Simulation summary

Crystal & Symmetry & System & Functional & Remark & Top optical phonon [cm-1] & expt. \\
\hline
cubic ReO3 & Pm-3m & at 20 GPa & MACE-MPA-0 (machine-learned potential) & without LO-TO splitting & 860 & - \\
Ga2Au & Fm-3m & -1.2% strain applied along the [001] axis & r²SCAN & without LO-TO splitting & 150 & - \\
defect chalcopyrite Ga2ZnTe4 & I-4 & - & GGA-PBEsol & without LO-TO splitting & 214 & - \\
w-BN & P63mc & [11-20], [0001] shear strain component = +1.5% & GGA-PBEsol & without LO-TO splitting & 1117 & unstrained BN (hexagonal, AA' stacking, P63/mmc): highest zone-centre phonon 1367 cm⁻¹ (infrared spectroscopy) \\